DFT results

DFT-HSE06 gives orthorhombic ISbSe in Pnma, orthorhombic a calculated electronic band gap of 1.9 eV. Experiment gives it a band gap of 1.61 eV (SbSI type). DFT-r2SCAN predicts that tetragonal O₆PbTc₂ in P4/mmm, tetragonal has a largest atom-resolved magnetic moment of 0.58 Bohr magnetons, a magnetization of 0.00 T, an unsigned degree of spin polarisation at E_F of 0.0 % and an E(lowest non-FM order) − E(FM) of -26 meV per magnetic atom. PBE+U predicts that monoclinic MnO₆S₂ in P2₁/c, monoclinic has a lattice parameter along the a axis of 5.132 Å, a length of lattice vector b of 9.011 Å, a c-axis length of 6.487 Å and a lattice angle β of the conventional cell of 116.0 °. HSE06@PBE gives rhombohedral GaInN₂ in R3m, rhombohedral a calculated smallest valence-to-conduction band gap at the same k-point of 1.195 eV. Experimentally, In0.5Ga0.5N (alloy, wurtzite, P63mc) has a band gap of 1.75 eV (film, 295 K, optical absorption). VASP (PBEsol with hybrid band edges) gives 5% MgTe-alloyed ZnTe (dopant: P at 10^19.55/cm³, T_growth: 700 °C, anion share: 0.45, hydrogen pressure during growth: 10^0 bar) a log10 hole carrier concentration (cm-3) of 19.48, a log10 of the compensating charge density in e/cm³ of 17.84 and a dopant chemical potential relative to saturation of 0.480 eV. DFT-r2SCAN predicts that tetragonal SbYZr in I4/mmm, tetragonal (remark: the magnetic order is undecided) has a largest atom-resolved magnetic moment of 0.10 Bohr magnetons, a magnetization of 0.06 T, an unsigned degree of spin polarisation at E_F of 26 % and an E(lowest non-FM order) − E(FM) of 0.0 meV per magnetic atom. PET-OMat-S (machine-learned potential) predicts that trigonal Mo₂Ta in P3̄m1, trigonal (remark: without LO-TO splitting) has a highest optical phonon frequency at Γ of 217 cm⁻¹. DFT-PBEsol predicts that orthorhombic Ca₂CuO₃ in Immm, orthorhombic has a ΔH_f of -2.3 eV per atom. DFT-PBEsol gives cubic AsB (+3% biaxial strain parallel to (001)) a CBM effective mass of 0.30 mₑ. DFT-r2SCAN gives Ti2N2ICl in Pmm2 a magnetization M of 0.0 μB/atom. DFT-r2SCAN gives tetragonal As₂O₃Pr₂Sc₂ in I4/mmm, tetragonal (remark: 4f moments left out) a magnetization M of 0.0 μB/atom. PBE0@PBE predicts that wurtzite MgTe in P63mc (-1% biaxial strain in the (0001) plane) has a calculated electronic band gap of 3.8 eV. Experiment gives unstrained MgTe (β, wurtzite, P63mc) a band gap of 3.49 eV (direct). r2SCAN+rVV10 predicts that monoclinic Al₂Te₅ in C2/m, monoclinic has a magnetization M of 0.0 μB/atom. DFT-r2SCAN predicts that orthorhombic Cl₂LiSeY in Cmcm, orthorhombic has a ΔH_f of -2.1 eV per atom. r2SCAN+D4 predicts that monoclinic C₂HgN₂Se₂ in P2₁/c, monoclinic has a CBM effective mass of 1.36 mₑ. DFT-PBEsol gives cubic AlCu₂Nb in Fm3̄m, cubic a bulk elastic modulus of 166 GPa. DFT-r2SCAN gives hexagonal Ga₂Pt₃Y in P6mm, hexagonal a magnetization M of 0.0 μB/atom. r2SCAN+rVV10 predicts that Pt5HgAs in P4/mmm has a mass per unit volume of 18.15 g/cc, a crystal binding energy relative to isolated atoms of 5.06 eV per atom and a density of states at the Fermi level of 0.395 per eV per atom. DD-RSH-CAM with spin-orbit coupling gives tetragonal AlGaIn₂P₄ in I4̄, tetragonal an offset of the lowest direct gap above the band gap calculated with DD-RSH-CAM of 0.00 eV. HSEsol gives tetragonal HgTe₂Zn in P4̄m2, tetragonal (remark: doubtful: it includes the strain energy of another functional's geometry) a formation energy referenced to the F4̄3m phases of ZnTe and HgTe of 13.08 meV per atom. DFT-r2SCAN gives Mn3CAs in P-4m2 an atomic volume of 14 Å^3/atom. DFT-r2SCAN predicts that ZrTi2S6 in C2/m has a mass per unit volume of 3.26 g/cc, an E_compound − E_competing phases of 18 meV per atom and a crystal binding energy relative to isolated atoms of 5.22 eV per atom. DFT-r2SCAN gives half-Heusler MnCoSb in F-43m a largest atom-resolved magnetic moment of 3.68 Bohr magnetons and an unsigned degree of spin polarisation at E_F of 68 %. DFT-PBEsol gives tetragonal AlIn₃Pt₂ in I4̄2d, tetragonal an atomic volume of 21 Å^3/atom. DFT-r2SCAN predicts that SbF3 in Aea2 has a ΔH_f of -2.5 eV per atom. When SbF3 (orthorhombic, Ama2) is measured, the formation enthalpy is -915.5 kJ/mol (298 K). DFT-r2SCAN predicts that monoclinic O₅TeW in P2₁, monoclinic has a calculated lowest direct bandgap of 2.76 eV. DFT-r2SCAN gives tetragonal Al₃W₂ in I4/mmm, tetragonal (lattice parameters set to Ru₂Al₃ values) a ρ_0λ along c of 10.35 10⁻¹⁶ Ω m². DFT-PBEsol predicts that α-BeO₄S has a minimum optical phonon frequency ω_min at the Γ point (imaginary modes negative) of 170.2 cm⁻¹, an ε_∞ (isotropic average) of 2.416, an isotropic average of the lattice thermal conductivity tensor at 300 K of 14.30 W/(m·K), a κ_L (⊥ c, 300 K) of 15.19 W/(m·K), a lattice contribution to the c-axis thermal conductivity at 300 K of 12.50 W/(m·K) and an average lattice thermal conductivity of the isotopically pure crystal at 300 K of 14.32 W/(m·K). DFT-PBEsol gives tetragonal CLaRu in P4/nmm, tetragonal a bulk elastic modulus of 64 GPa. r2SCAN+rVV10 gives orthorhombic O₄Pb₂Sn in Pbam, orthorhombic an atomic volume of 17 Å^3/atom. DFT-r2SCAN gives orthorhombic B₄NbW₅ in Pmm2, orthorhombic (non-spin-polarized) a mass per unit volume of 15.02 g/cc, a crystal binding energy relative to isolated atoms of 7.48 eV per atom and a density of states at the Fermi level of 0.415 per eV per atom. HSEsol gives trigonal AlGaInP₃ in P3m1, trigonal (+2% biaxial strain parallel to (0001)) a calculated smallest valence-to-conduction band gap at the same k-point of 1.726 eV.